First-principles data

At the DFT-r2SCAN level, Al₂CuZr₄ (I4mm) shows an E above hull of 83 meV/atom, a cohesion energy of 5.14 eV atom⁻¹, a total density of states (TDOS) at EF of 0.67 per eV per atom, a bare electronic specific heat coefficient γ of 10.99 mJ/(mol K²) and a calculated density of 5.95 g/cm^3. According to r²SCAN+U, Pu₄PI₅ (C2/m) has an E above hull of 0.0 meV/atom, a total density of states (TDOS) at EF of 0.87 per eV per atom, a bare electronic specific heat coefficient γ of 20.6 mJ/(mol K²), a calculated density of 7.43 g/cm^3 and a Fermi-level density of states g(EF) in the presence of SOC of 1.06 per eV per atom. At the DFT-r2SCAN level, Ni₆VMg (P4/mmm) shows an E above hull of 8 meV/atom, a cohesion energy of 4.45 eV atom⁻¹, a total density of states (TDOS) at EF of 0.60 per eV per atom, a bare electronic specific heat coefficient γ of 11.36 mJ/(mol K²) and a calculated density of 7.91 g/cm^3. According to DFT-r2SCAN, Ir₂Sc₂O₇ (Fd-3m) has an E above hull of 87 meV/atom, a cohesion energy of 6.02 eV atom⁻¹, a total density of states (TDOS) at EF of 0.23 per eV per atom, a bare electronic specific heat coefficient γ of 6.1 mJ/(mol K²), a calculated density of 8.14 g/cm^3 and a formation energy with SOC of -2.202 eV atom⁻¹. At the r²SCAN+rVV10 level, SrPd2Bi3 (C2/m) shows an E above hull of 128 meV/atom, a cohesion energy of 3.50 eV atom⁻¹, a total density of states (TDOS) at EF of 0.42 per eV per atom, a bare electronic specific heat coefficient γ of 5.94 mJ/(mol K²), a calculated density of 9.82 g/cm^3 and a formation energy with SOC of -0.398 eV atom⁻¹. At the DFT-r2SCAN level, Ag₄SrSi₂ (Cmmm) shows an E above hull of 34 meV/atom, a cohesion energy of 3.42 eV atom⁻¹, a total density of states (TDOS) at EF of 0.34 per eV per atom, a bare electronic specific heat coefficient γ of 5.60 mJ/(mol K²) and a calculated density of 7.04 g/cm^3. According to DFT-r2SCAN, Zn₂Mg₃Ba₄ (C2/m) has an E above hull of 46 meV/atom, a cohesion energy of 1.89 eV atom⁻¹, a total density of states (TDOS) at EF of 0.65 per eV per atom, a bare electronic specific heat coefficient γ of 13.68 mJ/(mol K²) and a calculated density of 3.70 g/cm^3. According to DFT-r2SCAN, Ga₄Pd₈Ca (I4/mmm) has an E above hull of 64 meV/atom, a cohesion energy of 4.20 eV atom⁻¹, a total density of states (TDOS) at EF of 0.31 per eV per atom, a bare electronic specific heat coefficient γ of 9.5 mJ/(mol K²) and a calculated density of 9.48 g/cm^3. At the DFT-r2SCAN level, PtAg4Zn5 (P4/mmm) shows an E above hull of 51 meV/atom, a cohesion energy of 2.60 eV atom⁻¹, a total density of states (TDOS) at EF of 0.26 per eV per atom, a bare electronic specific heat coefficient γ of 6.1 mJ/(mol K²), a calculated density of 10.37 g/cm^3 and a formation energy with SOC of -0.142 eV atom⁻¹. According to DFT-r2SCAN, Co (Fm-3m) has an E above hull of 6 meV/atom, a cohesion energy of 4.73 eV atom⁻¹, a total density of states (TDOS) at EF of 0.62 per eV per atom, a bare electronic specific heat coefficient γ of 1.46 mJ/(mol K²) and a calculated density of 9.03 g/cm^3. When it is measured, the cohesive energy is 440 kJ/mol (fcc, heat of atomization at 298 K) and the density is 8.8 g/cm³ (fcc, 298 K). When Co (P63/mmc) is measured, the Sommerfeld coefficient is 4.5 mJ/(mol K²). According to DFT-r2SCAN, Sr3W2N6 (I4/mmm) has an E above hull of 0.0 meV/atom, a cohesion energy of 5.61 eV atom⁻¹, a total density of states (TDOS) at EF of 0.10 per eV per atom, a bare electronic specific heat coefficient γ of 2.5 mJ/(mol K²), a calculated density of 7.27 g/cm^3 and a formation energy with SOC of -1.053 eV atom⁻¹. According to DFT-r2SCAN, ScY₃As₄ (Cmmm) has an E above hull of 20 meV/atom, a cohesion energy of 5.22 eV atom⁻¹, a total density of states (TDOS) at EF of 0.08 per eV per atom, a bare electronic specific heat coefficient γ of 1.52 mJ/(mol K²) and a calculated density of 5.36 g/cm^3. At the DFT-r2SCAN level, Rh₂TbB₂C (I4/mmm) shows an E above hull of 0.0 meV/atom, a total density of states (TDOS) at EF of 0.33 per eV per atom, a bare electronic specific heat coefficient γ of 4.68 mJ/(mol K²) and a calculated density of 8.99 g/cm^3. At the DFT-r2SCAN level, BiIr₂Y₅ (I4/mcm) shows an E above hull of 27 meV/atom, a cohesion energy of 5.49 eV atom⁻¹, a total density of states (TDOS) at EF of 0.83 per eV per atom, a bare electronic specific heat coefficient γ of 15.60 mJ/(mol K²), a calculated density of 8.26 g/cm^3 and a formation energy with SOC of -0.831 eV atom⁻¹. According to DFT-r2SCAN, RuRhO₄ (Cmmm) has an E above hull of 0.0 meV/atom, a cohesion energy of 4.95 eV atom⁻¹, a total density of states (TDOS) at EF of 0.24 per eV per atom, a bare electronic specific heat coefficient γ of 3.42 mJ/(mol K²) and a calculated density of 7.13 g/cm^3. According to DFT-r2SCAN, IrMnP (Pnma) has an E above hull of 15 meV/atom, a cohesion energy of 5.19 eV atom⁻¹, a total density of states (TDOS) at EF of 0.41 per eV per atom, a bare electronic specific heat coefficient γ of 2.88 mJ/(mol K²), a calculated density of 11.21 g/cm^3 and a formation energy with SOC of -0.600 eV atom⁻¹. At the DFT-r2SCAN level, BaPd3Sb (Imma) shows an E above hull of 41 meV/atom, a cohesion energy of 4.08 eV atom⁻¹, a total density of states (TDOS) at EF of 0.34 per eV per atom, a bare electronic specific heat coefficient γ of 4.00 mJ/(mol K²), a calculated density of 7.99 g/cm^3 and a formation energy with SOC of -0.694 eV atom⁻¹. At the DFT-r2SCAN level, Pt₂Pd₃Mn₃ (Cmmm) shows an E above hull of 6 meV/atom, a cohesion energy of 4.72 eV atom⁻¹, a total density of states (TDOS) at EF of 0.43 per eV per atom, a bare electronic specific heat coefficient γ of 8.08 mJ/(mol K²), a calculated density of 12.26 g/cm^3 and a formation energy with SOC of -0.542 eV atom⁻¹. According to DFT-r2SCAN, Pt₃Ni₄V₂ (P-1) has an E above hull of 81 meV/atom, a cohesion energy of 5.31 eV atom⁻¹, a total density of states (TDOS) at EF of 1.01 per eV per atom, a bare electronic specific heat coefficient γ of 21.51 mJ/(mol K²), a calculated density of 13.46 g/cm^3 and a formation energy with SOC of -0.309 eV atom⁻¹. At the DFT-r2SCAN level, RuMo (C2/m) shows an E above hull of 93 meV/atom, a cohesion energy of 5.90 eV atom⁻¹, a total density of states (TDOS) at EF of 0.59 per eV per atom, a bare electronic specific heat coefficient γ of 2.76 mJ/(mol K²) and a calculated density of 11.23 g/cm^3. At the DFT-r2SCAN level, NpAsP (P4/nmm) shows an E above hull of 43 meV/atom, a cohesion energy of 4.53 eV atom⁻¹, a total density of states (TDOS) at EF of 0.49 per eV per atom, a bare electronic specific heat coefficient γ of 3.45 mJ/(mol K²), a calculated density of 9.18 g/cm^3 and a formation energy with SOC of -0.989 eV atom⁻¹. According to r²SCAN+U, Mn₆O₅F₇ (P1) has an E above hull of 43 meV/atom, a total density of states (TDOS) at EF of 0.09 per eV per atom, a bare electronic specific heat coefficient γ of 3.8 mJ/(mol K²) and a calculated density of 4.48 g/cm^3. According to r²SCAN+rVV10, tetragonal InTe (I4/mcm) has an E above hull of 67 meV/atom, a cohesion energy of 2.95 eV atom⁻¹, a total density of states (TDOS) at EF of 0.02 per eV per atom, a bare electronic specific heat coefficient γ of 0.12 mJ/(mol K²), a calculated density of 6.28 g/cm^3 and a formation energy with SOC of -0.364 eV atom⁻¹. As measured, InTe (I4/mcm) has a density of 6.29 g/cm³ (tetragonal) and a formation enthalpy of -71.2 kJ/mol, or -0.369 eV/atom (298.15 K, direct synthesis in a calorimetric bomb). At the DFT-r2SCAN level, CoFeYB₂ (I-4m2) shows an E above hull of 49 meV/atom, a cohesion energy of 5.60 eV atom⁻¹, a total density of states (TDOS) at EF of 0.22 per eV per atom, a bare electronic specific heat coefficient γ of 2.60 mJ/(mol K²) and a calculated density of 6.23 g/cm^3.